{"formula": "Ta5Mn4Ru intermetallic", "sg": "P4/mmm, #123", "xc": "DFT (r2SCAN)", "total magnetic moment per atom [μ_B/atom]": 0.00}
{"formula": "CuBeGaSe3 (copper beryllium gallium selenide)", "sg": "Cm, #8", "xc": "DFT (r2SCAN)", "phonon frequency ω of the mode with the highest Raman intensity [1/cm]": 202, "percentage of the total Raman spectral area in the strongest line": 35, "scattering efficiency of the strongest Raman line [×10⁻⁹ per cm per sr]": 3300, "Raman scattering efficiency integrated over the whole spectrum [×10⁻⁹ per cm per sr]": 9200, "directionally averaged high-frequency permittivity": 7.68}
{"formula": "FrTlCl2 (francium thallium chloride)", "sg": "R-3m, #166", "xc": "r²SCAN+rVV10", "electron band mass [m_e]": 0.46}
{"formula": "Cs2PuF6 (cesium plutonium fluoride)", "sg": "P-3m1, #164", "xc": "DFT (r2SCAN)", "energy above the convex hull [meV atom⁻¹]": 0.0, "cohesive energy Ec [eV atom⁻¹]": 4.65, "crystal density [g/cm3]": 5.56, "formation energy with SOC [eV atom⁻¹]": -3.559}
{"formula": "TiBr2", "sg": "P-3m1", "case": "(01-12) surface, ending in Br over Ti", "xc": "r²SCAN+U+rVV10", "local moment on the titanium atoms nearest the surface [μB]": 1.60}
{"formula": "AlInP2(100) [zincblende (110)] grown on Na2Se(111), fit 2", "xc": "r²SCAN+rVV10", "work of separation W_sep [J m-2]": 0.422, "minimum interfacial distance [Å]": 2.58, "interface dipole (ID) [eV]": 2.38}
{"formula": "Cl1 Cs1 O24 Se8 V4", "sg": "I4, #79", "xc": "hybrid DFT (HSE06)", "magnitude of the largest V magnetic moment within atomic spheres [μB]": 0.72}
{"formula": "GdY7O12 (gadolinium yttrium oxide)", "sg": "I2_12_12_1, #24", "xc": "DFT (r2SCAN)", "rms vibrational amplitude of gadolinium along a single axis at T = 0 K [Å]": 0.030, "rms vibrational amplitude of yttrium along a single axis at T = 0 K [Å]": 0.034, "rms vibrational amplitude of oxygen along a single axis at T = 0 K [Å]": 0.055}
{"formula": "tetragonal rutile VO2", "xc": "PBEsol+SOC", "average DOS within approximately ±0.4 eV of the Fermi level [states/eV per atom]": 0.547, "largest on-site spin moment [μB]": 1.012, "largest magnitude of the atomic orbital moment μL [μB]": 0.021}
{"formula": "Sr2ScVO6 (strontium scandium vanadium oxide)", "sg": "Fm-3m, #225", "xc": "DFT (r2SCAN)", "rigidity modulus [GPa]": 102, "modulus of elasticity in tension [GPa]": 256, "Poisson's ratio ν": 0.25, "crystal density [g/cm3]": 4.99, "bulk modulus (K) [GPa]": 172, "elastic anisotropy index Aᵁ": 0.02}
{"formula": "orthorhombic LaGaO3", "sg": "Pnma", "xc": "DFT (r2SCAN)", "centre of the most intense infrared absorption band [1/cm]": 280, "maximum IR mode intensity [km/mol]": 644, "total intensity of the IR-active modes [km/mol]": 4430, "highest longitudinal-optic (LO) polar mode frequency [1/cm]": 656}
{"formula": "Pd3Sn2P (palladium tin phosphide)", "sg": "Cmc2_1, #36", "xc": "DFT (r2SCAN)", "ρλ product along the least favorable axis [×10⁻¹⁶ Ω m²]": 22.8}
{"formula": "Hf3Si2", "sg": "P4/mbm", "xc": "HSE06, intrinsic part, bands filled at 300 K", "σSH (HSE06) [ħ/e S/cm]": -312, "HSE06 spin Hall conductivity with spin polarization parallel to the spin current [ħ/e S/cm]": 29}
{"formula": "InF3", "sg": "R-3c", "xc": "hybrid DFT (HSE06)", "theoretical minimum vertical gap between the valence and conduction bands [eV]": 6.47, "theoretical Eg (with SOC) [eV]": 6.46, "experiment": "band gap = 8.2 eV"}
{"formula": "Sn0.5Y0.5Te", "sg": "Fm-3m, #225", "case": "random mixed crystal", "xc": "r²SCAN+rVV10", "remark": "The cell didn't keep the structure that is given, since its atoms moved up to 3.8 Å from their sites and it was strained by 8%, so its values are those of a distorted form", "mean atomic volume [A^3/atom]": 32.9}
{"formula": "Zr3Te(110) on BAs(110)", "xc": "r²SCAN+rVV10 with HSE06 band edges", "remark": "this method failed a lab check: a barrier's change between two metals on one substrate", "electron injection barrier [eV]": 0.971, "hole injection barrier [eV]": 0.783}
{"formula": "Tl2Li3I5 (thallium lithium iodide)", "sg": "C2/m, #12", "xc": "hybrid DFT (HSE06)", "mean separation ⟨d⟩ between thallium and its 7 closest neighbors [Å]": 3.616}
{"formula": "NiNbP2 (nickel niobium phosphide)", "sg": "P6_3/mmc, #194", "xc": "SevenNet-l3i5 (machine-learned potential)", "mean atomic volume [A^3/atom]": 14.1, "experiment": "NiNbP2 (Pnma): volume = 13.78 Å³/atom (diffraction)"}
{"formula": "VO (vanadium oxide)", "sg": "P2_12_12, #18", "xc": "r²SCAN+U", "largest atomic magnetic moment [μB]": 1.98, "volume magnetization μ0M [T]": 0.00}
{"formula": "F6 Ge1 Ni1", "sg": "P-31c, #163", "xc": "r²SCAN+U", "vibrational free energy at 50 K [meV atom⁻¹]": 61, "vibrational free energy at 100 K [meV atom⁻¹]": 60, "vibrational free energy at 200 K [meV atom⁻¹]": 51, "vibrational free energy at 298 K [meV atom⁻¹]": 34, "vibrational free energy at 600 K [meV atom⁻¹]": -54, "vibrational free energy at 1000 K [meV atom⁻¹]": -228}
{"formula": "SrMg5Br12 (strontium magnesium bromide)", "sg": "C2/m, #12", "xc": "r²SCAN+rVV10", "energy above the convex hull [meV atom⁻¹]": 33, "cohesive energy Ec [eV atom⁻¹]": 3.40, "crystal density [g/cm3]": 3.84}
{"formula": "La4BiTe3 (lanthanum bismuth telluride)", "sg": "R-3m, #166", "xc": "r²SCAN+rVV10", "main component Vzz of the EFG tensor at Bi [×10²¹ V/m²]": 3.07, "Bi-site field-gradient asymmetry parameter": 0.00, "magnitude of CQ(Bi) [MHz]": 31.4, "max. NQR freq. (Bi) [MHz]": 5.23}
{"formula": "Ca3ZnON2", "sg": "P4/mmm", "xc": "DFT (r2SCAN)", "average volume of calcium atoms by Bader partitioning [Å^3]": 12.4, "average volume of zinc atoms by Bader partitioning [Å^3]": 18.4, "average volume of oxygen atoms by Bader partitioning [Å^3]": 16.6, "average volume of nitrogen atoms by Bader partitioning [Å^3]": 17.3}
{"formula": "Zr2CuSb3 (zirconium copper antimonide)", "sg": "P-4m2, #115", "case": "(001) facet", "xc": "r²SCAN+rVV10", "workfunction [eV]": 4.71}
{"formula": "RbPuF5", "sg": "C2/c", "xc": "DFT (r2SCAN)", "shortest Pu–F distance [Å]": 2.10, "shortest Rb–F distance [Å]": 2.76}
{"formula": "hexagonal ZrO", "sg": "P-62m, #189", "case": "temperature: 300", "xc": "Boltzmann equation in PET-MAD, on a structure that the potential relaxed and DFT didn't", "MLIP-predicted mean relative line width of the phonon modes at 300 K from the Peierls-Boltzmann equation [%]": 0.45, "coherence fraction κC/κL at 300 K (MLIP, BTE) [%]": 0.55, "Γ_4ph/Γ_total of heat-carrying modes (300 K, BTE, ML potential) [%]": 3.4, "phonon mean free path at which the normalized cumulative κL reaches 0.5 (BTE with an MLFF, T = 300 K) [nm]": 75.4}
{"formula": "Al3 B1 N1 P3", "sg": "Cm, #8", "xc": "hybrid DFT (HSE06)", "theoretical largest spacing between adjacent energy levels near the Fermi level [eV]": 0.929, "theoretical energy gap between occupied and unoccupied states [eV]": 0.929}
{"formula": "K2PbSnBr6 (potassium lead tin bromide)", "sg": "R3, #146", "xc": "r²SCAN+rVV10", "conduction-band density-of-states effective mass [m_e]": 2.1, "NC (300 K) [cm^-3]": 7.4e+19, "splitting between the lowest and second-lowest conduction bands [eV]": 0.00, "mh* [m_e]": 0.40, "valence-band density-of-states effective mass [m_e]": 0.38, "effective density of states for holes at T = 300 K [cm^-3]": 5.8e+18}
{"formula": "Ti5Co6Ni intermetallic", "sg": "Immm, #71", "case": "(001) facet, 5.9 Å film", "xc": "DFT-PBEsol", "average DOS within approximately ±0.2 eV of the Fermi level [states/eV per atom]": 1.036}
{"formula": "RbAuH3 (rubidium gold hydride)", "sg": "I4/mmm, #139", "xc": "DFT-PBEsol", "hole effective mass mh* harmonically averaged over directions [m_e]": 0.309, "shear modulus (VRH average) [GPa]": 11.51, "VRH Young's modulus [GPa]": 28.50, "elastic stiffness c11 [GPa]": 33.60, "elastic stiffness c12 [GPa]": 6.33, "elastic stiffness c13 [GPa]": 12.42}
{"formula": "B1 Ge2 La2 Ru2", "sg": "C2/m, #12", "xc": "DFT (r2SCAN)", "main component Vzz of the EFG tensor at B [×10²¹ V/m²]": -1.88, "B-site field-gradient asymmetry parameter": 0.23, "magnitude of CQ(B) [MHz]": 1.84, "max. NQR freq. (B) [MHz]": 0.930}
{"formula": "Na3Ca2ReO6 (sodium calcium rhenium oxide)", "sg": "C2/m, #12", "xc": "DFT (r2SCAN)", "mean atomic volume [A^3/atom]": 12.6}